First-principles data

Formula & Symmetry & System & lab value & Method & Volume [Å^3/atom] \\
\hline
tetragonal ordered Sc$_{0.5}$Al$_{0.5}$N & P4/mmm & - & - & CHGNet 0.3.0 (machine-learned potential) & 10 \\
orthorhombic TcCoO$_{3}$ & Fddd & - & - & r2SCAN+U & 11 \\
alpha-AlF$_{3}$ & R$\bar{3}$c & - & volume = 10.92 Å³/atom (diffraction) & GGA-PBE & 12 \\
InGaN2 & P3m1 & +1.2% biaxial strain in the (0001) plane & - & GGA-PBEsol & 14 \\
Ca2TiO4 & Pbam & no spin & - & r2SCAN meta-GGA & 12 \\
BiInS3 & Pnma & - & - & HSE06+D3 & 23 \\
D022 Al$_{3}$V & - & - & - & GGA-PBEsol & 14 \\
tetragonal PtLuBa & P4/nmm & - & - & r2SCAN+rVV10 & 29 \\
monoclinic Rh$_{2}$NaKO$_{4}$ & P2/m & - & - & r2SCAN meta-GGA & 12 \\
TiPtSb & F-43m & - & - & r2SCAN+rVV10 & 20 \\
cubic ordered Mg$_{0.5}$Cd$_{0.5}$Ag & Fm$\bar{3}$m & - & volume = 18.29 Å³/atom (diffraction) & DFT-LDA & 17 \\
orthorhombic SnIn$_{2}$MgP$_{4}$ & Pmn2$_{1}$ & - & - & r2SCAN+rVV10 & 25 \\
cubic Na$_{4}$H$_{3}$Cl & Pm$\bar{3}$m & - & - & GGA-PBE & 18 \\
InSbO4 & Cmmm & - & - & HSE06 hybrid DFT & 12 \\
MgO & Fm-3m & - & volume = 9.34 Å³/atom (diffraction) & PBEsol+D3(BJ) & 9 \\
tetragonal Sr$_{2}$As & I4/mmm & - & - & GGA-PBEsol & 32 \\